DFT results

Si16C15N (Pm, No. 6); r²SCANh; calculated E_gap: 1.16 eV
MgCd2Se2S (Cmc2_1, No. 36), absolute temperature 300 K; r²SCAN+rVV10; phonon frequency below which 50% of the heat is carried for a grain size of 100 nm: 38 cm⁻¹; phonon frequency below which 90% of the heat is carried for a grain size of 100 nm: 115 cm⁻¹
hexagonal strontium aluminate (P6_3, No. 173); DFT (r2SCAN); frequency of the highest polar LO mode: 935 cm⁻¹
CuNiSe2 (P-1, No. 2); DFT (r2SCAN); density of states at the Fermi level: 0.56 per eV per atom
Al2B4N3P3 (C222, No. 21), uniaxially strained by +3% along [100]; MN12-SX; calculated E_gap: 1.05 eV
Cs3Ca4F12 (Im-3m); DFT (r2SCAN); R(450 nm): 3 %; R(550 nm): 3 %; R(633 nm): 3 %; R(650 nm): 3 %
LiNbO3-type FeInO3 (R3c); r²SCAN+U; volume per atom: 11.3 Å³/atom [measured: FeInO3 (P63/mmc): volume = 11.67 Å³/atom (296 K, diffraction)]
CuScSeS (C2/m, No. 12), holes; HSE06+SOC; Seebeck coefficient at 600 K and a carrier concentration of 1e+18 cm⁻³: 522 uV/K; Seebeck coefficient at 600 K and a carrier concentration of 1e+19 cm⁻³: 329 uV/K; Seebeck coefficient at 600 K and a carrier concentration of 1e+20 cm⁻³: 174 uV/K; Seebeck coefficient at 600 K and a carrier concentration of 1e+21 cm⁻³: 96 uV/K
Sc4Bi3Te (Cmmm, No. 65); r²SCAN+rVV10; interband imaginary permittivity ε″ at 0.5 eV: 7.4; interband imaginary permittivity ε″ at 0.75 eV: 9.1; interband imaginary permittivity ε″ at 1 eV: 10; interband imaginary permittivity ε″ at 1.25 eV: 11; interband imaginary permittivity ε″ at 1.5 eV: 12; interband imaginary permittivity ε″ at 2 eV: 14
Cd2Zn5Se7 (R3m); hybrid DFT (HSE06); calculated minimum direct band gap: 1.830 eV
monoclinic bismuth scandate, N-on-O substitution (NO), Wyckoff site 8f, x = 0.16, y = 0.46, z = 0.37, optimal growth conditions for forming this defect; r²SCAN with HSE06 band edges; energy of defect formation with the Fermi level at the gap centre: 3.38 eV
Na2BiInI6 (R3, No. 146); r²SCAN+rVV10; I 5p orbital occupancy per atom: 5.4; iodine 5p band centre (filled states only, valence band top at zero): -2.32 eV